{"compound": "rock-salt SrO", "space_group": "Fm-3m", "method": "RPBE", "average volume per atom [Å³/atom]": 18.2, "expt.": "volume 17.19 Å³/atom (298 K, diffraction)"}
{"compound": "orthorhombic Nb12IrAu3", "space_group": "Pmmm, No. 47", "method": "r²SCAN", "density [g cm⁻³]": 11.2}
{"compound": "monoclinic Rb2AgBiF6", "space_group": "P21/c, No. 14", "method": "r²SCAN", "electric field gradient V_zz at Rb [×10²¹ V/m²]": -2.40, "Rb quadrupolar asymmetry parameter η_Q": 0.49, "Rb NQCC (absolute value) [MHz]": 7.76, "highest-frequency Rb NQR line [MHz]": 4.03, "electric field gradient V_zz at Ag [×10²¹ V/m²]": -1.17, "Ag quadrupolar asymmetry parameter η_Q": 0.35}
{"compound": "orthorhombic Y3Au2Ga7", "space_group": "Cmmm, No. 65", "method": "r²SCAN", "intensity reflection coefficient at 450 nm [%]": 56, "intensity reflection coefficient at 550 nm [%]": 59, "intensity reflection coefficient at 633 nm [%]": 60, "intensity reflection coefficient at 650 nm [%]": 60}